With WC, we obtain for melilite-type Ba2CoO7Si2 a maximum local spin moment of 2.405 Bohr magnetons.
Calculations on LiMnCl6 (lithium manganese chloride) (C2/m) (on the lattice of LiTcCl6) with HSE06 yield a maximum local spin moment of 3.279 Bohr magnetons.
With r2SCAN, we obtain for FeBi2PbO6 (iron bismuth lead oxide) (R3) a maximum local spin moment of 3.454 Bohr magnetons.
With r2SCAN, we obtain for MgV5O12 (magnesium vanadium oxide) (C2) (-2% uniaxial strain along [100]) a maximum local spin moment of 1.723 Bohr magnetons, an E_strained − E_unstrained of 1.581 meV/atom and a uniaxial stress σ (positive in tension) of -1.913 GPa.
With AM05, we obtain for VSnO4 (P-421m) (2 + 2 superlattice) a maximum local spin moment of 0.977 Bohr magnetons.
Calculations on Li2MnF5 (lithium manganese fluoride) (C2/c) with BLYP yield a maximum local spin moment of 3.543 Bohr magnetons.
Calculations on Cr2TiO4 (chromium titanium oxide) (C2/c) with r2SCAN yield a maximum local spin moment of 3.094 Bohr magnetons.
Calculations on vanadium at the Sn position in HfSnSe4 (hafnium tin selenide) (P-3m1) (1 in 6) with r2SCAN+D3(BJ) yield a maximum local spin moment of 1.289 Bohr magnetons.
Calculations on BaTi2InO6 (Cm) with AM05 yield a maximum local spin moment of 0.486 Bohr magnetons.
Calculations on wolframite-type MoNiO4 (-3% biaxial strain in the (001) plane, other dimensions held) with HSE06 yield a maximum local spin moment of 1.700 Bohr magnetons, an E_strained − E_unstrained of 24.71 meV/atom and a direction-averaged in-plane stress σip (positive for tension) of -12.96 GPa. Experiment gives unstrained MoNiO4 (C2/m) an ordered moment of 1.45 μB (for Ni, 1.5 K, neutron powder diffraction).
Calculations on MnAsS4 (C2/m) (spins 120° spiral) with rev-vdW-DF2 yield a maximum local spin moment of 2.310 Bohr magnetons and a relative total energy (ferromagnetic start = 0) of 42.93 meV per Mn atom.
With HSE06, we obtain for LiFeBr4 (lithium iron bromide) (I-4) a maximum local spin moment of 4.016 Bohr magnetons.
With rVV10, we obtain for F2NpO2 (R-3m) (+3% uniaxial strain along [11-20], other dimensions held) a maximum local spin moment of 0.785 Bohr magnetons, an E_strained − E_unstrained of 6.753 meV/atom and a uniaxial stress σ (positive in tension) of 4.474 GPa.
With r2SCAN, we obtain for a neutral Ni-on-Mg antisite defect (site 1 of 3) in Mg5Ni3O8 (magnesium nickel oxide) (R-3m) (32-atom cell) a maximum local spin moment of 1.644 Bohr magnetons.
Calculations on Cs4IrO4 (cesium iridium oxide) (C2/m) with WC yield a maximum local spin moment of 1.117 Bohr magnetons.
With rVV10, we obtain for a two-dimensional crystal of ClCrS (two layers, turned 180°, Cl over Cl) a maximum local spin moment of 2.826 Bohr magnetons and a bilayer E_bind per unit area of 0.311 J m-2.
Calculations on BaIrSnO6 (barium iridium tin oxide) (P312) with r2SCAN yield a maximum local spin moment of 1.574 Bohr magnetons.
With r2SCAN, we obtain for KRbNaHoF6 (F-43m) a maximum local spin moment of 3.888 Bohr magnetons.
Calculations on VOBr2 (Immm) (spins alternating (110) planes) with rev-vdW-DF2 yield a maximum local spin moment of 0.928 Bohr magnetons and an energy relative to the ferromagnetically initialized configuration of -7.21 meV per V atom.
Calculations on Cs3FeO4 (I4/mmm) with SCAN+rVV10 yield a maximum local spin moment of 3.017 Bohr magnetons.
With SCAN0, we obtain for RbMgCrF6 (P312) a maximum local spin moment of 2.869 Bohr magnetons.
Calculations on Mg2VTaN4 (magnesium vanadium tantalum nitride) (P2/m) (on the lattice of Mg2TiTaN4) with HSE06 yield a maximum local spin moment of 1.583 Bohr magnetons.
With r2SCAN+rVV10, we obtain for R-phase BiFeO3 a maximum local spin moment of 3.874 Bohr magnetons. Experiment gives it an ordered moment of 4.11 μB (rhombohedrally distorted perovskite, single crystal, for Fe).
With r2SCAN+rVV10, we obtain for KO8S2V (C2/m) a maximum local spin moment of 1.659 Bohr magnetons.
With mBEEF, we obtain for AuCrS2 (gold chromium sulfide) (R-3m) (+1% biaxial strain in the (10-10) plane) a maximum local spin moment of 3.075 Bohr magnetons.
With PBEsol+SOC, we obtain for Ni2O7PTa (Cm) (remark: not the ground state) a maximum local spin moment of 1.598 Bohr magnetons and a maximum absolute m_orb over all atomic sites of 0.187 Bohr magnetons.
Calculations on BaCoSO (P21/m) with r2SCAN yield a maximum local spin moment of 2.271 Bohr magnetons. In the lab, BaCoSO (Cmcm) shows an ordered moment of 2.75 μB (for Co, at 3.5 K, by neutron diffraction, on a powder).
With LDA, we obtain for Cs2IrBr5 (P4/mmm) (remark: doubtful) a maximum local spin moment of 0.000 Bohr magnetons.
Calculations on NiF3 (nickel fluoride) (R-3) with r2SCAN yield a maximum local spin moment of 1.609 Bohr magnetons.
Calculations on Sr2MnF6 (strontium manganese fluoride) (Cmce) with PBEsol yield a maximum local spin moment of 4.446 Bohr magnetons.
Calculations on Mo2VSe2Te4 (P3m1) with ωB97X yield a maximum local spin moment of 1.304 Bohr magnetons.
Calculations on NiTa2Cl12 (nickel tantalum chloride) (P-1) with LDA yield a maximum local spin moment of 1.348 Bohr magnetons.